Simulation summary

Crystal  Space group  Case  Theory  Remark  Volume [Å³/atom]  lab value
Au7Zn  #225  -  r2SCAN meta-GGA  -  17.2  -
Ca8CoNi3  Pm  -  DFT (PBEsol)  -  27.8  -
Mo3RuN4  #164  -  HSE06 hybrid DFT  -  9.8  -
CsUF6  #148  -  r2SCAN+U  -  19.3  volume = 19.58 Å³/atom (diffraction)
Ga7P2As5  R3m  -  HISS  -  21.7  -
W0.75Hf0.25Se2  #194  random alloy  r2SCAN+rVV10  -  21.6  -
InRhBr6  C2  -  r2SCAN+rVV10  -  28.4  -
CoPt3Al4  #229  -  r2SCAN meta-GGA  -  13.8  -
Al3Pt  #221  -  r2SCAN+rVV10  -  14.7  -
Tl3InSn3S8  #166  -  r2SCAN+rVV10  -  25.1  -
AgCuAl2S4  #121  -  r2SCAN meta-GGA  -  19.7  -
NaYAg3Sc3Se8  #166  -  r2SCAN meta-GGA  -  22.7  -
VTe4  #124  -  r2SCAN+rVV10  -  29.4  -
NaNdSe2  R-3m  -  r2SCAN+rVV10  -  26.9  -
Al3N2P  #44  +1.6% biaxial strain in the (001) plane  DFT (PBEsol)  -  13.2  -
In4Sn2SeS  I-4  -  r2SCAN meta-GGA  -  32.1  -
Al0.75Sc0.25N  #186  random alloy  r2SCAN meta-GGA  -  11.3  -
Heusler Ni2NbGa  -  -  vdW-DF2  -  14.4  -
TaWS4  #160  2 + 2 superlattice  r2SCAN+D3(BJ)  -  18.6  -
YV2Ru3  #123  at 6 GPa  r2SCAN meta-GGA  -  15.0  -
PtTeCl2  P21/m  -  r2SCAN+rVV10  -  25.3  -
Er3Zn4Si4  #12  -  DFT (PBEsol)  -  18.0  -
ordered Sn0.125Ge0.25Si0.625  #25  -  DFT (PBEsol)  -  22.3  -
Er6Al2Ge7  C2/m  -  r2SCAN meta-GGA  -  20.7  -
B5AlAs2Sb4  #156  -  MACE-MPA-0 (machine-learned potential)  -  18.3  -
La2CoZnTe  #123  -  r2SCAN+rVV10  -  25.0  -
CaSb2  P21/m  -  HSE06 hybrid DFT  doubtful: this method may have relaxed the cell to another structure than the given one  29.2  -
PuCl3  #176  +1.5% biaxial strain in the (0001) plane  PET-OMat-S (machine-learned potential)  -  26.1  unstrained PuCl3 (P63/m): volume = 24.99 Å³/atom (diffraction)
Ta3W2Mo  #65  -  DFT (PBEsol)  -  16.5  -
rhombohedral C3H9In  -  -  r2SCAN+rVV10  -  11.1  volume = 11.72 Å³/atom (100 K, diffraction)
Na3BiV2O8  #14  -  r2SCAN meta-GGA  -  14.0  -
CoZn3  #139  -  r2SCAN meta-GGA  -  12.7  -